Simulation summary

Q: What does PET-OMAD-S (machine-learned potential) give for ordered Sc<sub>0.5</sub>Al<sub>0.5</sub>N [R-3m]?
A: The elastic constant C<sub>44</sub> is 146.4 GPa, the Poisson's ratio ν<sub>H</sub> in the Hill approximation is 0.208, the v<sub>L</sub> (polycrystal) is 10.13 km s⁻¹, the polycrystalline shear wave velocity is 6.154 km s⁻¹ and the Debye temperature from elastic constants is 948.5 K.

Task: estimate the r²SCAN+U shifted to the HSE06 gap result for RbNiCrF<sub>6</sub> [P312].
Answer: refractive index perpendicular to the c axis at 589 nm 1.46 and refractive index along the c axis at 589 nm 1.44

Task: estimate the r2SCAN meta-GGA result for AgTi<sub>4</sub>Se<sub>8</sub> [R-3m].
Answer: Fermi-level density of states 0.37 per eV per atom

Q: What does DFT (PBEsol) give for OsPt6Ni [P4/mmm]?
A: The bulk modulus B is 294 GPa.

Task: estimate the revPBE result for AlCl3 (aluminum chloride) [C2/m] (remark: it relaxed far from the starting structure).
Answer: unit-cell edge length a 6.109 Å, cell length b 10.581 Å, unit-cell parameter c 8.192 Å and crystallographic angle β 103.51 degrees
In the lab, AlCl3 (C2/m) shows a = 5.914, b = 10.234, c = 6.148 Å (diffraction structure refinement, on the paper's own axes).

Task: estimate the optB88-vdW result for LaNiGeN (100) [P4/nmm] (film 3.8 angstroms in thickness) (remark: doubtful: it includes the strain energy of another functional's geometry).
Answer: surface energy 1.33 J m-2

Q: What does r2SCAN meta-GGA give for CoPdGe<sub>4</sub> [R-3m]?
A: The mean net atomic charge of Co from Bader analysis is -0.28 e, the mean net atomic charge of Pd from Bader analysis is -0.55 e and the mean net atomic charge of Ge from Bader analysis is 0.21 e.

Task: estimate the r2SCAN meta-GGA result for ordered In<sub>0.375</sub>Ga<sub>0.625</sub>P<sub>0.625</sub>As<sub>0.375</sub> [Pmm2].
Answer: enthalpy of formation -0.42 eV atom⁻¹

Q: What does r2SCAN meta-GGA give for SrZr(PO<sub>4</sub>)<sub>2</sub> [P-3m1]?
A: The average volume per atom is 14.1 Å^3/atom.

Task: estimate the DFT-LDA result for BaIn2 [Imma] (compare: elements).
Answer: V<sub>0</sub> (LDA) 29.89 Å^3/atom and LDA-calculated formation enthalpy ΔH<sub>f</sub> at 0 K -0.586 eV atom⁻¹

Task: estimate the r2SCAN meta-GGA result for Ba<sub>3</sub>MgTaNbO<sub>9</sub> [P3m1].
Answer: modulus of rigidity (G) 88.6 GPa, modulus of elasticity 221 GPa, Poisson's ratio ν 0.24, D<sub>calc</sub> 6.89 g/cm3, bulk modulus under hydrostatic loading 144 GPa and universal anisotropy 0.15

Q: What does PBE0@PBE give for ordered YTlTe<sub>0.5</sub>S<sub>1.5</sub> [Cm]?
A: The computed bandgap is 2.73 eV.

Task: estimate the r²SCAN+rVV10 result for Y<sub>3</sub>HgSe<sub>2</sub> [P-3m1].
Answer: magnetization M 0.00 μ_B/atom

Q: What does a photovoltaic cell's simulation (drift-diffusion, with HSE06's gap and AMSET on r²SCAN's bands) give for chalcopyrite CdSiAs2 [I-42d] (light: lamp, lifetime: 1, gap: HSE06, bands: semilocal)?
A: The PCE under the lamp is 19.3 %, the open-circuit photovoltage under lamp light is 0.56 V, the short-circuit current density J<sub>sc</sub> normalized to lamp irradiance is 474 mA/W and the FF under lamp light is 72 %.

Task: estimate the DFT (PBEsol) result for Co3FePdNi3 [P4mm].
Answer: enthalpy of formation 0.04 eV atom⁻¹

Q: What does r2SCAN meta-GGA give for Y<sub>2</sub>MnAgC [P4/mmm]?
A: The unscreened plasma energy of the conduction electrons is 2.96 eV, the lowest principal unscreened plasma frequency is 2.85 eV, the lowest plasmon energy is 6.66 eV, the total solar absorptance of an opaque surface is 51 %, the fraction of daylight transmitted by a 10-nm-thick film is 33 % and the hyperbolic window width is 0.00 eV.